We ran TASK on YTeBr (Pmmn) and found that its calculated energy band gap is 2.4 eV.
We ran PET-OMat-S+D3(BJ) (machine-learned potential) on an atomically thin sheet of BiSbSeTe2 (R3m, No. 160) (2 layers thick) and found that its cleavage energy E_cl is 0.4 J/m².
We ran GGA-PBE on NaLiW2N2F8 (P1, No. 1) and found that its atomic volume is 15 Å^3/atom.
We ran r²SCAN+rVV10 on Cs3RbO2 (R-3m) and found that its atomic volume is 31 Å^3/atom.
When Ba2CoWO6 (Fm-3m, No. 225) is calculated with r²SCAN+U, the atomic volume is 13 Å^3/atom. In experiments on Ba2CoWO6 (Fm-3m), the volume is 13.30 Å³/atom (diffraction).
When ThCuBiO (P4/nmm, No. 129) is calculated with r²SCAN with spin-orbit coupling, the signed inversion gap at the r2SCAN level (positive if normal, negative if inverted) is -0.37 eV.
We ran GGA-PBE on VNiB2 (Pmma) and found that its net magnetic moment μ is 0.0 μB/atom.
When K4Li6Cd2S7 (I-4m2) is calculated with r²SCAN+rVV10, the net magnetic moment μ is 0.0 μB/atom.